| crystal | space group | functional | result | lab value |
|---|---|---|---|---|
| CsK2Bi | Fm-3m | DFT-r2SCAN | lowest zone-center optical phonon frequency (negative if imaginary) 45.06 1/cm; mean linear expansion coefficient α at 300 K 42.58 ppm/°C; mode-averaged Grüneisen parameter at T = 300 K 1.709; heat capacity at constant pressure (300 K) 105.12 J/(mol K); third-law entropy at 298.15 K 223.44 J/(mol K) | - |
| AlCuNi2 | P4/mmm, no. 123 | PET-OMAD-S (machine-learned potential) | lowest zone-center optical phonon frequency (negative if imaginary) 182.6 1/cm; mean linear expansion coefficient α at 300 K 14.36 ppm/°C; mode-averaged Grüneisen parameter at T = 300 K 2.201; heat capacity at constant pressure (300 K) 93.12 J/(mol K); third-law entropy at 298.15 K 106.48 J/(mol K) | - |
| CaCl2 | Fm-3m | DFT-PBEsol | lowest zone-center optical phonon frequency (negative if imaginary) 159.6 1/cm; mode-averaged Grüneisen parameter at T = 300 K 2.085; heat capacity at constant pressure (300 K) 74.76 J/(mol K); third-law entropy at 298.15 K 105.90 J/(mol K) | CaCl2 (Pnnm): heat capacity 72.59 J/(mol K), standard entropy 108.4 J/(mol K) (298.15 K, evaluated compilation) |
| InIr2Mg | Fm-3m, no. 225 | PET-OMAD-S (machine-learned potential) | lowest zone-center optical phonon frequency (negative if imaginary) 124.9 1/cm; mean linear expansion coefficient α at 300 K 9.890 ppm/°C; mode-averaged Grüneisen parameter at T = 300 K 2.088; heat capacity at constant pressure (300 K) 95.08 J/(mol K); third-law entropy at 298.15 K 137.60 J/(mol K) | - |
| AlGa3BP5 | Imm2, no. 44 | DFT-r2SCAN | lowest zone-center optical phonon frequency (negative if imaginary) 79.31 1/cm; mean linear expansion coefficient α at 300 K 4.179 ppm/°C; mode-averaged Grüneisen parameter at T = 300 K 0.665; heat capacity at constant pressure (300 K) 206.6 J/(mol K); third-law entropy at 298.15 K 224.5 J/(mol K) | - |
| Al2GaSb3 | C222, no. 21 | DFT-r2SCAN | lowest zone-center optical phonon frequency (negative if imaginary) 59.97 1/cm; mean linear expansion coefficient α at 300 K 5.234 ppm/°C; mode-averaged Grüneisen parameter at T = 300 K 0.663; heat capacity at constant pressure (300 K) 138.72 J/(mol K); third-law entropy at 298.15 K 203.88 J/(mol K) | - |
| orthorhombic Cu2GeSe3 | Imm2, no. 44 | PET-OMAD-S (machine-learned potential) | lowest zone-center optical phonon frequency (negative if imaginary) 51.62 1/cm; mean linear expansion coefficient α at 300 K 8.289 ppm/°C; mode-averaged Grüneisen parameter at T = 300 K 0.906; heat capacity at constant pressure (300 K) 143.28 J/(mol K); third-law entropy at 298.15 K 228.18 J/(mol K) | linear thermal expansion coefficient 8.4 10⁻⁶/K (300 K), heat capacity 148 J/(mol K) (300 K), standard entropy 233.3 J/(mol K) (298 K, EMF) |
| CoSi | C2/m | PET-OMAD-S (machine-learned potential) | lowest zone-center optical phonon frequency (negative if imaginary) 222.2 1/cm; mean linear expansion coefficient α at 300 K 9.430 ppm/°C; mode-averaged Grüneisen parameter at T = 300 K 1.791; heat capacity at constant pressure (300 K) 43.94 J/(mol K); third-law entropy at 298.15 K 46.62 J/(mol K) | CoSi (P213): linear thermal expansion coefficient 9.8 10⁻⁶/K (300 K, dilatometry), heat capacity 43.6 J/(mol K) (298 K), standard entropy 10.2 cal/(mol K) (298 K) |